DFT-r2SCAN predicts that Ni5Zn in No. 189 has an average volume per atom of 10.8 Å^3/atom.

DFT-r2SCAN predicts that the (110) surface of AgCrSnS4 in Imma (ending in half a plane of Ag over S) has a surface formation energy of 0.53 J/m2.

PET-OMat-S (machine-learned potential) gives TaCr2SiC4 in No. 156 (at p = 4.5 GPa) an average volume per atom of 11.4 Å^3/atom.

DFT (LDA) predicts that indium oxide in No. 194 has a softest optical mode frequency at q = 0 (negative if unstable) of 67.41 cm⁻¹.

DFT-r2SCAN gives Ca2AgSn8 in P4/mmm a ΔE_f of -0.18 eV per atom.

r2SCAN+rVV10 gives Ho2(CO3)(OH)4 in No. 14 a V_zz at the C nucleus of 2.83 ×10²¹ V/m² and an EFG asymmetry parameter η at the C site of 0.21.

DFT-HSE06 gives NiPuBr6 in No. 12 a calculated minimum direct energy gap of 1.88 eV.

PET-OMat-S (machine-learned potential) predicts that La2Ni3Si2 in No. 12 has a softest optical mode frequency at q = 0 (negative if unstable) of 70.13 cm⁻¹.

DFT-r2SCAN predicts that half-Heusler ZrPdGe in No. 216 has a ΔE_f of -0.86 eV per atom.

AM05 predicts that Mg4Pt3Cd in No. 123 has a near-Fermi-level density of states (DOS, window half-width ≈ 0.2 eV) of 0.317 states/eV per atom.

r2SCAN+U+rVV10 gives NiTcBr6 in No. 162 a mean Ni Bader volume of 10.8 Å³, a mean Tc Bader volume of 13.6 Å³ and a mean Br Bader volume of 33.1 Å³.

DFT-r2SCAN gives Pd2AuBi in No. 123 a Pd 4d PDOS at E_F (states/eV/Pd atom) of 0.25, an Au 5d PDOS at E_F (states/eV/Au atom) of 0.066, a Bi 6s PDOS at E_F (states/eV/Bi atom) of 0.065 and a Bi 6p PDOS at E_F (states/eV/Bi atom) of 0.33.

r2SCAN+rVV10 gives SrSb2O6 (10-12) (P-31m) covered by Cu2ZnSnS4 (100) (I-4) an interface separation energy of 0.80 J/m2, a shortest interatomic distance across the interface of 2.04 angstrom and an interface dipole of -0.35 eV.

r2SCAN+U gives La2CoIrO6 in P21/c a F_vib including zero-point energy at 50 K of 54 meV atom⁻¹, a F_vib including zero-point energy at 100 K of 52 meV atom⁻¹, a F_vib including zero-point energy at 200 K of 41 meV atom⁻¹, a F_vib including zero-point energy at 298 K of 21 meV atom⁻¹, a F_vib including zero-point energy at 600 K of -79 meV atom⁻¹ and a F_vib including zero-point energy at 1000 K of -268 meV atom⁻¹.

SevenNet-0 (machine-learned potential) gives ZrNbF6 in Fm-3m an average volume per atom of 19.2 Å^3/atom.

DFT-r2SCAN gives La3Pt4Cu2 in No. 12 a mean La Bader volume of 20.8 Å³, a mean Pt Bader volume of 25.8 Å³ and a mean Cu Bader volume of 15.9 Å³.

optB88-vdW+U gives thortveitite-type cobalt pyrophosphate an average volume per atom of 10.9 Å^3/atom. Measurements on it find a volume of 11.36 Å³/atom (298 K, diffraction).

DFT-r2SCAN gives Ca3Al2TiO8 in No. 4 a calculated minimum direct energy gap of 3.56 eV.

DFT-r2SCAN predicts that the manganese ferrocyanide (10-10) surface in No. 162 (outermost layer 2 N, subsurface Mn) has a local magnetic moment of the topmost Mn atoms of 3.94 Bohr magnetons.

DFT-r2SCAN predicts that ZrTi3Ge2 in Fmm2 (+0.8% uniaxial strain along [100]) has an average volume per atom of 17.2 Å^3/atom.

DFT-r2SCAN gives lanthanum nitride in No. 160 a ΔE_f of -1.53 eV per atom. Experimentally, LaN (NaCl type, Fm-3m) has a formation enthalpy of -72 kcal/mol.

DFT-r2SCAN gives NiGe14Si17 in No. 6 a calculated bandgap of 0.00 eV.

r2SCAN+rVV10 predicts that I4/mmm La2BiO2(101) on Pmmn Ag3Sn(001), fit 2 has an interface separation energy of 1.02 J/m2, a shortest interatomic distance across the interface of 2.22 angstrom and a CPD of -1.96 eV.

r2SCAN+rVV10 gives SrF2 (110) (Fm-3m) covered by Pd20Te7 (01-12) (R-3) a shortest interatomic distance across the interface of 2.28 angstrom and an interface dipole of 0.950 eV.